First-principles data

Task: estimate the hybrid DFT (HSE06) result for interstitial F in amorphous Hf2Si2O5N2 (mean over sites) (remark: this method missed its lab check in oxides; a learned potential made the glass; only 3 of 6 sites gave a value).
Answer: ε_vert(0→-1) − E_VBM 2.47 eV and 0 → -1 charge transition level below the conduction band bottom, atoms fixed in the relaxed structure of charge state 0 1.94 eV

Q: What does DFT (r2SCAN) give for LaZn2Ga2 (I4/mmm)?
A: The position of the reflectivity dip is 480 nm and the reflectance at the dip is 53 %.

Task: estimate the SevenNet-0 (machine-learned potential) result for an As dopant on a S site (site 2 of 2) in Cu2HgSnS3Te (Cm) (1 in 12).
Answer: substitution energy 0.54 eV

Task: estimate the DFT (r2SCAN) result for Au substituting for Pd (next to 2 Mn, 2 Ni and 8 Pd) in MnPd6Ni (P4/mmm) (1 in 24) (remark: doubtful: the cells may be in different spin or electronic states, so their differences needn't come from the stated change).
Answer: volume change per atom 0.853 %

Experiment gives ReB2 (P63/mmc) a volume of 9.08 Å³/atom (diffraction).
Task: estimate the PBE+D3 result for hexagonal rhenium diboride (P6_3/mmc).
Answer: V/N 9.0 Å³/atom

Q: What does DFT (r2SCAN) give for the (01-12) surface of MgCN2 (R-3m)?
A: The surface energy γ is 0.55 J/m^2.

Q: What does DFT-PBEsol give for ordered Pd4Te0.5S0.5 (P-4) (+4.5% shear strain between [110] and [001])?
A: The DOS near E_F (about ±0.2 eV) is 0.469 states/eV per atom, the total energy per atom referenced to zero strain is 4.346 meV per atom and the stress in shear is 1.919 GPa.

When Cu2O (Pn-3m) is measured, the formation enthalpy is -39.8 kcal/mol (298 K).
Task: estimate the r²SCAN+rVV10 result for Cu2O (copper(I) oxide) (Pn-3m) (no spin).
Answer: E_form -0.49 eV/atom

Q: What does DFT (r2SCAN) give for YPt2B (P6_222)?
A: The highest phonon energy ħω_max is 87 meV.

Task: estimate the r²SCAN+rVV10 result for Cmcm TlI(010) on I4/mcm BaTe2(112).
Answer: W_sep 0.42 J/m^2, minimum interfacial distance 3.20 Å and interfacial dipole -0.10 eV

Q: What does DFT (LDA) give for CBrN (P4/nmm)?
A: The V/N is 20.5 Å³/atom.

Task: estimate the DFT (r2SCAN) result for Mg2ZrS4 (Cmcm).
Answer: slope of E_g versus pressure -22.8 meV/GPa, calculated hydrostatic deformation potential of the gap (dE_g/dlnV) 1.80 eV, calculated a_V (lowest direct gap) 0.85 eV and K 79.0 GPa